{"formula": "TiTaIr2", "sg": "P4/mmm", "case": "(110) surface, 6.1 Å film", "xc": "LDA", "remark": "doubtful: it includes the strain energy of another functional's geometry", "surface energy [J/m2]": 2.92}
{"formula": "Cd4SnS4Te", "sg": "R3m", "xc": "HSE", "calculated band gap [eV]": 0.00}
{"formula": "Pd(S0.75Se0.25)2", "sg": "Pbca", "case": "random alloy", "xc": "r2SCAN+rVV10", "formation energy [eV/atom]": -0.33}
{"formula": "X1-Er2SiO5", "xc": "Boltzmann equation in r2SCAN", "share of the lattice thermal conductivity that is tunnelling between modes at 300 K by the Boltzmann equation in r2SCAN [%]": 16.99, "ratio of the best direction's lattice thermal conductivity to the worst's at 300 K by the Boltzmann equation in r2SCAN": 1.75, "lattice thermal conductivity in its worst direction at 300 K by the Boltzmann equation in r2SCAN [W/(m K)]": 1.85, "mean width of the phonons, as a share of their frequency, at 300 K by the Boltzmann equation in r2SCAN [%]": 2.43, "mean lattice thermal conductivity in r2SCAN at 300 K [W/(m K)]": 2.71, "lab value": "Er2SiO5 (C2/c): thermal conductivity 1.3 W/(m K) (polycrystal, 295 K, hot disk)"}
{"formula": "Cs3TiBr7", "sg": "P4/mbm", "xc": "r2SCAN+rVV10", "mean Bader basin volume (Cs) [Å³]": 39.7, "mean Bader basin volume (Ti) [Å³]": 9.0, "mean Bader basin volume (Br) [Å³]": 39.4}
{"formula": "columbite-type CdV2O6", "xc": "r²SCAN", "formation energy [eV/atom]": -2.28}
{"formula": "ordered Mg0.75Zn0.25Rh", "sg": "R-3m", "xc": "r²SCAN", "remark": "metallic, and in good metals electrons carry most of the heat", "bulk over shear modulus": 2.05, "longitudinal sound speed [km/s]": 5.43, "transverse sound speed [km/s]": 2.95, "mean sound speed [km/s]": 3.30, "Debye temperature [K]": 404, "minimum lattice thermal conductivity [W/(m K)]": 1.1}
{"formula": "P3221 SiO2(10-10) on C2/c Nb2O5(100)", "xc": "r2SCAN+rVV10", "shortest distance across [Å]": 1.63}